Calculated properties

## Rh2O3(II)-type indium(III) oxide
r2SCAN+rVV10 results
shear modulus μ: 76 GPa
Young's modulus: 201 GPa
observed: In2O3 (phase not stated): Young's modulus 160.03 GPa (film, 298 K, crystallised by plasma bombardment at -800 V bias, on glass, 30 nm indentation depth, nanoindentation)

## Al6PAs2Sb3 in P3m1, +1.5% biaxial strain in the (0001) plane
PBEsol results
average volume per atom: 26.1 Å³/atom

## FeNaSe2 in I-42d
r2SCAN results
computed minimum vertical gap between the valence and conduction bands: 1.40 eV

## CuMgP in P63/mmc
PBEsol results
ΔHf: -0.42 eV per atom

## CdNiF6 in R-3
r2SCAN+U results
net spin moment: 0.00 μB/atom

## AlRu4MgRbAs3 in I4/mmm
r2SCAN results
crystal density: 6.35 g/cm^3
formation energy with respect to competing phases: 126 meV atom⁻¹
cohesive energy (E_coh): 4.40 eV per atom
total DOS at the Fermi energy: 0.38 per eV per atom

## plutonium hexaboride in Pm-3m
PBE results
ΔHf: -0.40 eV per atom

## OsTiLaO6 in P42/m, transition: Néel
r2SCAN fit to orders, Monte Carlo results
Néel point from a spin-model fit to magnetic orders: 174 K

## CuRbO2 in Cmcm
r2SCAN results
average volume per atom: 19.4 Å³/atom
observed: volume 19.50 Å³/atom (diffraction)

## Ti3Ta2S7 in P3m1
r2SCAN+D4 results
remark: the magnetic order is undecided
net spin moment: 0.17 μB/atom

## Y2SeS2 in Immm
r2SCAN results
net spin moment: 0.00 μB/atom

## PbHfSi2N4O2 in P1
HSE06@PBE results
computed smallest direct gap: 2.643 eV